Computed values

With DFT (r2SCAN), we obtain for LaIrCo2 (C2/m) an average DOS within approximately ±0.2 eV of the Fermi level of 0.774 states/eV per atom, a ⟨vF⟩ of 3.356 10⁵ m/s, a spin polarization around the Fermi energy of -19.35 % and a largest on-site spin moment of 1.682 μB.
With v2-sregTM, we obtain for Pd3SeS5 (R3) an average DOS within approximately ±0.2 eV of the Fermi level of 0.301 states/eV per atom.
Calculations on NbS (P-6m2) with DFT (PBEsol) yield an average DOS within approximately ±0.2 eV of the Fermi level of 0.595 states/eV per atom, a ⟨vF⟩ of 5.868 10⁵ m/s, a shear modulus (VRH average) of 108.1 GPa, a polycrystalline Young's modulus (Hill) of 274.6 GPa, a C11 of 303.3 GPa and a C12 of 123.2 GPa.
Calculations on CuIr2Zr3 (Cmmm) with vdW-DF3-opt2 yield an average DOS within approximately ±0.2 eV of the Fermi level of 0.675 states/eV per atom.
With DFT (PBEsol), we obtain for CrPt4 (I4/m) (on the lattice of CrRh4) an average DOS within approximately ±0.2 eV of the Fermi level of 1.042 states/eV per atom.
Calculations on Ga2Zr3Ti (Fmm2) (lattice fixed to that of HfZr3Ga2) with DFT (PBEsol) yield an average DOS within approximately ±0.2 eV of the Fermi level of 1.081 states/eV per atom, a ħω_p (directional average) of 3.487 eV and a direction-averaged ρλ of 13.28 10⁻¹⁶ Ω m².
Calculations on a PtTe(10-10) slab (P6_3/mmc) (11.0 Å slab) with DFT (r2SCAN) yield an average DOS within approximately ±0.2 eV of the Fermi level of 0.514 states/eV per atom.
Calculations on A15 Cr3Ge (biaxial ε∥ = -3%, (001) plane) with MS2 yield an average DOS within approximately ±0.2 eV of the Fermi level of 0.698 states/eV per atom, an energy relative to the unstrained structure of 38.89 meV per atom and a mean in-plane stress (negative in compression) of -18.91 GPa.
With hybrid DFT (HSE06), we obtain for TaZrSc6 (Pmm2) an average DOS within approximately ±0.2 eV of the Fermi level of 0.916 states/eV per atom.
Calculations on GaCaN (P4_2/mmc) with HISS yield an average DOS within approximately ±0.2 eV of the Fermi level of 0.298 states/eV per atom.
With DFT (r2SCAN), we obtain for Ni3CoGe2Si2 (Amm2) an average DOS within approximately ±0.2 eV of the Fermi level of 0.187 states/eV per atom.
With DFT (PBEsol), we obtain for Nb3CrC2N2 (P3m1) an average DOS within approximately ±0.2 eV of the Fermi level of 0.344 states/eV per atom.
Calculations on hcp Ni (biaxial ε∥ = -2%, (10-10) plane) with DFT-LDA yield an average DOS within approximately ±0.2 eV of the Fermi level of 1.925 states/eV per atom, a ⟨vF⟩ of 1.979 10⁵ m/s, a spin polarization around the Fermi energy of -82.00 %, a largest on-site spin moment of 0.608 μB, an energy relative to the unstrained structure of 11.53 meV per atom and a mean in-plane stress (negative in compression) of -8.943 GPa. When unstrained Ni (Fm-3m) is measured, the ordered moment is 0.62 μB (for Ni, neutron scattering).
With HLE17, we obtain for Bi4AlIn3 (Pm) an average DOS within approximately ±0.2 eV of the Fermi level of 0.039 states/eV per atom.
With DFT-LDA, we obtain for Sc2SbBi (P6_3/mmc) an average DOS within approximately ±0.2 eV of the Fermi level of 0.235 states/eV per atom.
Calculations on PtRuSc2 (P4/mmm) (biaxial ε∥ = +1%, (100) plane) with hybrid DFT (HSE06) (remark: doubtful) yield an average DOS within approximately ±0.2 eV of the Fermi level of 0.182 states/eV per atom and a ⟨vF⟩ of 6.829 10⁵ m/s.
Calculations on BaCu2Si (Pmmn) (on the lattice of BaNi2Si) with optB88-vdW yield an average DOS within approximately ±0.2 eV of the Fermi level of 0.402 states/eV per atom.
With DFT-LDA, we obtain for D019 Ir3Mo an average DOS within approximately ±0.2 eV of the Fermi level of 0.599 states/eV per atom.
With DFT (PBEsol), we obtain for Ni3Sn-type InTi3 (ε_[1-100] = -1%, uniaxial) an average DOS within approximately ±0.2 eV of the Fermi level of 0.994 states/eV per atom, an energy relative to the unstrained structure of 0.968 meV per atom and a stress along the uniaxial loading direction (positive for tension) of -1.318 GPa.
With MS1, we obtain for Hf2CSi (Pmn2_1) an average DOS within approximately ±0.2 eV of the Fermi level of 0.409 states/eV per atom.
Calculations on TiV2SiC4 (P3m1) with hybrid DFT (HSE06) yield an average DOS within approximately ±0.2 eV of the Fermi level of 0.317 states/eV per atom, a shear modulus (VRH average) of 76.63 GPa, a polycrystalline Young's modulus (Hill) of 205.4 GPa, a C11 of 354.5 GPa, a C12 of 145.1 GPa and a C13 of 140.3 GPa.
Calculations on LiAu8 (I4/mmm) (lattice fixed to that of Pt8Li) with HISS yield an average DOS within approximately ±0.2 eV of the Fermi level of 0.190 states/eV per atom.
With SOGGA, we obtain for NiCo2HfSi5 (P3m1) (+1.6% axial strain along [0001] at fixed cross-section) an average DOS within approximately ±0.2 eV of the Fermi level of 0.387 states/eV per atom, an energy relative to the unstrained structure of 2.531 meV per atom and a stress along the uniaxial loading direction (positive for tension) of 4.006 GPa.
With HISS, we obtain for Ga2CoNb (P4/mmm) (lattice fixed to that of VCoGa2) an average DOS within approximately ±0.2 eV of the Fermi level of 0.239 states/eV per atom, a spin polarization around the Fermi energy of -26.60 % and a largest on-site spin moment of 1.197 μB.